Simulation summary

PBEsol+DMFT at 600 K, paramagnetic run on Ti2VN3 (#13), double counting: following, kelvin: 600 finished: paramagnet's gap by DMFT = 0.0 eV
r²SCAN run on Zr6In2Al (#189) finished: absorption of a small sphere in water (400 to 700 nm) = 18 μm²/μm³, absorption of a small sphere in water (700 to 1350 nm) = 6.1 μm²/μm³
PBEsol run on BaCaMo2O8 (#82) (remark: doubtful) finished: mean electron mass = 2.24 electron masses
PBE run on RbSc(SeO3)2 (#186) finished: lattice constant a = 5.677 Å, lattice constant c = 12.787 Å [experimental value: a = 5.593, c = 12.233 Å (298 K, diffraction)]